Computed values

r2SCAN predicts that Li3Mg2SbO6 (space group C2/m) has an E above hull of 9 meV per atom, a cohesion energy of 4.67 eV atom⁻¹, a theoretical density of 4.20 g/cm3 and an energy of formation including the spin-orbit interaction of -2.355 eV atom⁻¹. r2SCAN+rVV10 predicts that triclinic C15H16N2O3 (space group P-1, triclinic) has an E above hull of 193 meV per atom, a cohesion energy of 4.95 eV atom⁻¹ and a theoretical density of 1.41 g/cm3. r2SCAN+U+rVV10 gives triclinic CuSO4·H2O (space group P-1, triclinic) an E above hull of 0.0 meV per atom and a theoretical density of 3.43 g/cm3. r2SCAN gives triclinic Ag3 F14 Hf2 (space group P-1, triclinic) an E above hull of 25 meV per atom, a cohesion energy of 4.52 eV atom⁻¹, a theoretical density of 5.60 g/cm3 and an energy of formation including the spin-orbit interaction of -2.749 eV atom⁻¹. r2SCAN+U gives CrTaO4 (space group I41md) an E above hull of 0.0 meV per atom, a theoretical density of 7.54 g/cm3 and an energy of formation including the spin-orbit interaction of -2.873 eV atom⁻¹. r2SCAN gives monoclinic As1 Bi1 C1 Na2 O7 (space group P21/m, monoclinic) an E above hull of 15 meV per atom, a cohesion energy of 4.55 eV atom⁻¹, a theoretical density of 4.17 g/cm3 and an energy of formation including the spin-orbit interaction of -1.610 eV atom⁻¹. r2SCAN+U predicts that tetragonal Cr1 Mo1 O4 (space group I41md, tetragonal) has an E above hull of 0.0 meV per atom and a theoretical density of 5.53 g/cm3. r2SCAN predicts that tetragonal Mo1 Ni14 Ti1 (space group P4/mmm, tetragonal) has an E above hull of 37 meV per atom, a cohesion energy of 4.81 eV atom⁻¹ and a theoretical density of 9.11 g/cm3. r2SCAN+rVV10 predicts that monoclinic Ga1 S3 Te1 (space group P21/c, monoclinic) has an E above hull of 53 meV per atom, a cohesion energy of 3.31 eV atom⁻¹, a theoretical density of 3.88 g/cm3 and an energy of formation including the spin-orbit interaction of -0.351 eV atom⁻¹. r2SCAN predicts that CuPN2 (space group I-42d) has an E above hull of 16 meV per atom, a cohesion energy of 4.48 eV atom⁻¹ and a theoretical density of 5.32 g/cm3. As measured, CaSiO3 (phase not stated) has a density of 2.915 g/cm³ (293 K). r2SCAN predicts that monoclinic calcium metasilicate (space group P21/m, monoclinic) has an E above hull of 56 meV per atom, a cohesion energy of 6.28 eV atom⁻¹ and a theoretical density of 2.94 g/cm3. r2SCAN+rVV10 gives C8H10K2O10 (space group P21/c) an E above hull of 117 meV per atom, a cohesion energy of 4.82 eV atom⁻¹ and a theoretical density of 1.99 g/cm3. r2SCAN predicts that orthorhombic Ca2 La1 N4 V1 (space group Pmn21, orthorhombic) has an E above hull of 54 meV per atom, a cohesion energy of 5.38 eV atom⁻¹ and a theoretical density of 4.08 g/cm3. r2SCAN predicts that rhombohedral La3 Sc2 (space group R-3m, rhombohedral) has an E above hull of 87 meV per atom, a cohesion energy of 3.88 eV atom⁻¹ and a theoretical density of 5.27 g/cm3. r2SCAN+U gives CrVO4-type titanium(III) phosphate an E above hull of 0.0 meV per atom and a theoretical density of 3.50 g/cm3. r2SCAN gives double perovskite Ba2ScTaO6 an E above hull of 0.0 meV per atom, a cohesion energy of 6.81 eV atom⁻¹, a theoretical density of 7.09 g/cm3 and an energy of formation including the spin-orbit interaction of -3.500 eV atom⁻¹. r2SCAN+U predicts that orthorhombic Cs1 Cu1 F6 Rh1 (space group Imma, orthorhombic) has an E above hull of 0.0 meV per atom and a theoretical density of 4.85 g/cm3. r2SCAN predicts that orthorhombic Cd2 O1 S1 (space group Pnma, orthorhombic) has an E above hull of 101 meV per atom, a cohesion energy of 2.92 eV atom⁻¹ and a theoretical density of 5.98 g/cm3. r2SCAN+U predicts that monoclinic Al1 Cr1 O8 W2 (space group P2/c, monoclinic) has an E above hull of 48 meV per atom and a theoretical density of 7.74 g/cm3. In the lab, BP (F-43m) shows a cohesive energy of 5.04 eV per atom (heats of formation) and a density of 2.97 g/cm³ (cubic, theoretical density). r2SCAN predicts that zinc-blende boron phosphide (space group F-43m, cubic) has an E above hull of 0.0 meV per atom, a cohesion energy of 5.27 eV atom⁻¹ and a theoretical density of 2.97 g/cm3. r2SCAN+rVV10 gives monoclinic Sb2 Se4 V1 (space group C2/m, monoclinic) an E above hull of 43 meV per atom, a cohesion energy of 3.54 eV atom⁻¹, a theoretical density of 5.54 g/cm3 and an energy of formation including the spin-orbit interaction of -0.491 eV atom⁻¹. r2SCAN gives monoclinic Bi1 O6 Sm1 Sr2 (space group P21/c, monoclinic) (remark: 4f levels left out) an E above hull of 0.0 meV per atom, a theoretical density of 6.84 g/cm3 and an energy of formation including the spin-orbit interaction of -2.580 eV atom⁻¹. r2SCAN+U+rVV10 predicts that monoclinic Cl2 I1 Mn1 Na1 (space group P21/m, monoclinic) has an E above hull of 97 meV per atom, a theoretical density of 2.85 g/cm3 and an energy of formation including the spin-orbit interaction of -1.480 eV atom⁻¹. r2SCAN+U+rVV10 gives monoclinic Ca1 Cl6 Mn1 (space group C2, monoclinic) an E above hull of 42 meV per atom and a theoretical density of 2.47 g/cm3. r2SCAN+rVV10 gives orthorhombic C10H10Cl6N2Os (space group Ibam, orthorhombic) an E above hull of 161 meV per atom, a cohesion energy of 4.64 eV atom⁻¹, a theoretical density of 2.62 g/cm3 and an energy of formation including the spin-orbit interaction of -0.285 eV atom⁻¹. r2SCAN predicts that CrP2O8 (space group C2/c) has an E above hull of 139 meV per atom, a cohesion energy of 4.92 eV atom⁻¹ and a theoretical density of 2.85 g/cm3. r2SCAN predicts that triclinic lithium nitridoferrate(II) (space group P-1, triclinic) has an E above hull of 103 meV per atom, a cohesion energy of 3.32 eV atom⁻¹ and a theoretical density of 2.21 g/cm3. r2SCAN+rVV10 gives tetragonal Cd1 K2 Mg1 Sb2 (space group P-4m2, tetragonal) an E above hull of 0.0 meV per atom, a cohesion energy of 2.40 eV atom⁻¹, a theoretical density of 4.06 g/cm3 and an energy of formation including the spin-orbit interaction of -0.633 eV atom⁻¹. r2SCAN predicts that AcTc2O8Br (space group C2/m) has an E above hull of 0.0 meV per atom, a cohesion energy of 5.32 eV atom⁻¹, a theoretical density of 3.94 g/cm3 and an energy of formation including the spin-orbit interaction of -1.979 eV atom⁻¹. Measurements on Bi2 Ge2 Te5 (P-3m1) find a formation enthalpy of -210 kJ/mol (powder, 298 K, EMF of concentration cells). Measurements on Bi2 Ge2 Te5 (trigonal, P-3m1) find a density of 7.17 g/cm³ (293 K, calculated from lattice parameters). r2SCAN+rVV10 gives rhombohedral Bi2 Ge2 Te5 (space group R3m, rhombohedral) an E above hull of 48 meV per atom, a cohesion energy of 3.00 eV atom⁻¹, a theoretical density of 6.99 g/cm3 and an energy of formation including the spin-orbit interaction of -0.101 eV atom⁻¹. r2SCAN predicts that KIrTeO6 (space group Imma) has an E above hull of 6 meV per atom, a cohesion energy of 4.20 eV atom⁻¹, a theoretical density of 5.93 g/cm3 and an energy of formation including the spin-orbit interaction of -1.173 eV atom⁻¹. r2SCAN+U predicts that orthorhombic O6 Pu1 U2 (space group Immm, orthorhombic) has an E above hull of 5 meV per atom and a theoretical density of 11.15 g/cm3.